DFT results

CsCl-type CsI (Pm-3m)
functional: LDA
average linear thermal expansion coefficient at 300 K: 38.29 10⁻⁶/K
Grüneisen coefficient at a temperature of 300 K: 2.033
C_p at 300 K: 53.04 J/(mol K)
absolute entropy at 298.15 K: 117.20 J/(mol K)
observed: linear thermal expansion coefficient = 48.6 10⁻⁶/K (300 K), Grüneisen parameter = 2 (298.15 K, thermodynamic), heat capacity = 51.52 J/(mol K) (CsCl type), standard entropy = 123.1 J/(mol K) (B2, 298.15 K)